Q: What does HSE06 + spin-orbit coupling give for holes in AlSiTe (space group R$\bar{3}$m)?
A: The Seebeck coefficient at 600 K (doping 1e+18 per cm³) is 494 μV/K, the Seebeck coefficient at 600 K (doping 1e+19 per cm³) is 299 μV/K and the Seebeck coefficient at 600 K (doping 1e+20 per cm³) is 126 μV/K.

Task: estimate the r2SCAN meta-GGA result for Cu$_4$Zn (space group I4/m).
Answer: shear modulus 50.8 GPa, Young's modulus 137 GPa, Poisson ratio 0.35, density 8.98 g/cm³, hydrostatic bulk modulus 152 GPa and universal anisotropy index 2.4

Q: What does r²SCAN + spin-orbit coupling give for holes in Ba$_2$Ge$_5$N$_8$ (space group Pmn2$_1$)?
A: The highest power factor over relaxation time (300 K) is 22 ×10¹⁰ W/(m K² s), the highest power factor over relaxation time (600 K) is 29 ×10¹⁰ W/(m K² s) and the highest power factor over relaxation time (900 K) is 32 ×10¹⁰ W/(m K² s).

Task: estimate the GGA-PBEsol result for Rb4BeP2 (space group R-3m).
Answer: mean electron mass 0.29 electron masses

Q: What does HSE06 + spin-orbit coupling give for mobile electrons in NH$_4$NaPO$_3$F·H$_2$O (space group Pc)?
A: The highest power factor over relaxation time (300 K) is 3.0 ×10¹⁰ W/(m K² s), the highest power factor over relaxation time (600 K) is 8.4 ×10¹⁰ W/(m K² s) and the highest power factor over relaxation time (900 K) is 15 ×10¹⁰ W/(m K² s).

Task: estimate the r²SCAN+rVV10 result for the 121Sb nuclear gamma resonance (NGR) spectrum of Tl$_3$PaSb$_3$S$_8$ (space group R$\bar{3}$m).
Answer: isomer shift against InSb (Sb) -8.56 mm/s, quadrupole coupling (Sb) -1.50 mm/s, field gradient Vzz (Sb) 3.43 ×10²¹ V/m² and field gradient's asymmetry (Sb) 0.86

Task: estimate the r²SCAN+rVV10 shifted to the HSE06 gap result for C$_5$H$_2$Br$_2$S$_3$ (space group P2$_1$/c).
Answer: onset of direct absorption at 1 per μm 3.96 eV, calculated onset above band gap 0.21 eV, onset of direct absorption at 10 per μm 4.14 eV, direct absorption at 589 nm 0.00 per μm and efficiency of an ideal solar cell 0.5 μm thick by direct absorption 0.1 %

Q: What does HSE06 hybrid DFT give for O on F's site in KBOF2 (space group P21/c) (site 4e at 0.42 0.17 0.68) (remark: further charges may be stable)?
A: The transition level above valence band (+1/0) is 0.14 eV, the transition level below conduction band (+1/0) is 7.97 eV, the transition level above valence band (0/-1) is 3.26 eV and the transition level below conduction band (0/-1) is 4.85 eV.

Task: estimate the r²SCAN+U result for KCr(SO4)2 (space group P-3).
Answer: mean spins with what they induce (Cr) 3 μB

Task: estimate the r2SCAN meta-GGA result for Pd5Sn (space group Cmme).
Answer: bulk modulus 174 GPa

Q: What does r2SCAN meta-GGA give for Zr6C3ON2 (space group C2/m) (remark: metallic, and in good metals electrons carry most of the heat)?
A: The bulk over shear modulus is 1.44, the longitudinal sound speed is 8.13 km/s, the transverse sound speed is 4.88 km/s, the mean sound speed is 5.40 km/s, the Debye temperature is 691 K and the minimum lattice thermal conductivity is 1.8 W/(m K).

Q: What does GGA-PBEsol give for GdCd$_4$O(BO$_3$)$_3$ (space group Cm)?
A: The lattice constant a is 7.900 Å, the lattice constant b is 15.646 Å, the lattice constant c is 3.518 Å and the cell angle β is 100.02 degrees.

Q: What does r2SCAN meta-GGA give for CsPuTaO6 (space group Imma)?
A: The sizes of spin moments (with spin-orbit coupling, Pu) is 1.79 μB.

Task: estimate the DD-RSH-CAM result for delafossite LaCuO$_2$.
Answer: calculated widest gap near the Fermi level 4.780 eV and calculated gap between filled and empty levels 4.780 eV

Q: What does DFT-LDA give for Y$_2$ZrScP$_2$ (space group Immm)?
A: The volume is 19.6 Å³ per atom.

Task: estimate the r2SCAN meta-GGA result for ReRh$_2$ (space group Cmcm).
Answer: lattice constant a 2.703 Å, lattice constant b 14.19 Å, lattice constant c 4.341 Å, density 15.64 g/cm³, mean distance to the nearest neighbour 2.662 Å and shortest distance from Re to its first shell of neighbours 2.675 Å

Task: estimate the r²SCAN+rVV10 result for a film of FeB-type ZrGe(110) on cubic LiBr(100) (remark: this method failed a lab check: work of separation).
Answer: work of separation 0.42 J/m²

Q: What does r2SCAN meta-GGA give for RbAu$_2$Pb$_2$ (space group C2/m)?
A: The absorption of a small sphere in water (400 to 700 nm) is 18 μm²/μm³ and the absorption of a small sphere in water (700 to 1350 nm) is 7.2 μm²/μm³.

Q: What does r2SCAN meta-GGA give for Nd3NiGaS7 (space group P63)?
A: The shear modulus is 32.2 GPa, the Young's modulus is 82.5 GPa, the Poisson ratio is 0.28, the density is 4.97 g/cm³, the hydrostatic bulk modulus is 62.8 GPa and the universal anisotropy index is 0.34.

Q: What does r²SCAN+rVV10 give for Y$_3$BiP$_2$ (space group P$\bar{3}$m1)?
A: The interband ε2 (0.5 eV) is 16, the interband ε2 (0.75 eV) is 7.8, the interband ε2 (1 eV) is 6.0, the interband ε2 (1.25 eV) is 7.6, the interband ε2 (1.5 eV) is 7.9 and the interband ε2 (2 eV) is 12.

Q: What does r²SCAN+rVV10 give for a film of bcc Na(100) on AlB2-type YbSi$_2$(11$\bar{2}$0)?
A: The work of separation is 0.894 J/m² and the shortest distance across is 2.95 Å.

Q: What does r2SCAN meta-GGA give for Zn$_5$O$_4$S (space group I$\bar{4}$)?
A: The energy of formation is -1.46 eV per atom.

Task: estimate the r2SCAN meta-GGA result for Li$_2$Sn$_2$S$_3$ (space group C2/m).
Answer: calculated band gap 0.58 eV

Task: estimate the the study of doping limits (r²SCAN, against HSE06's band edges) result for KInTe$_2$ (space group I4/mcm).
Answer: n-type doping limit below the conduction-band bottom -0.14 eV

Q: What does HSE06 hybrid DFT give for Ca3Pb(CO3)4 (space group R32)?
A: The calculated band gap is 5.85 eV.

Q: What does HSE06 hybrid DFT give for body-centered cubic silver phosphate (uniaxially strained by -1.6% along [001])?
A: The calculated smallest direct gap is 1.913 eV, the median energy of the optical transitions is 10.63 eV, the energy relative to the unstrained cell is 0.715 meV/atom and the uniaxial stress, positive in tension is -0.970 GPa.

Task: estimate the rev-vdW-DF2 result for rhombohedral Bi2Se3 (space group R-3m).
Answer: volume 29.1 Å³ per atom
Experimentally, Bi2Se3 (R-3m) has a volume of 28.38 Å³/atom (diffraction).

Task: estimate the r2SCAN meta-GGA result for SrSmCuS$_3$ (space group Pnma).
Answer: mean Bader charge (Sr) 1.56 e, mean Bader charge (Sm) 1.92 e, mean Bader charge (Cu) 0.39 e and mean Bader charge (S) -1.29 e

Q: What does r²SCAN+U give for MnGaTeO6 (space group C2/c)?
A: The mean spins with what they induce (Mn) is 4 μB.

Q: What does r²SCAN+rVV10 give for KGdGeS$_4$ (space group P2$_1$) (T = 300 K)?
A: The median speed (heat carriers along the best direction) is 1.8 km/s and the median lifetime (heat carriers along the best direction) is 7.7 ps.

Task: estimate the GGA-PBEsol result for NaAgGa$_2$S$_4$ (space group I$\bar{4}$2m) (remark: doubtful).
Answer: mean electronic relative permittivity 5.919 and long-wavelength refractive index (mean over directions) 2.433

Q: What does the study of a defect in HSE06 (with r²SCAN's lattice and size correction) give for a Vac$_\text{Te}$ center in LaAl$_3$Te$_6$ (space group I422)?
A: The defect's donor level by HSE06, below the conduction-band bottom is 0.76 eV and the defect's deepest level by HSE06, from the nearer band edge is 0.86 eV.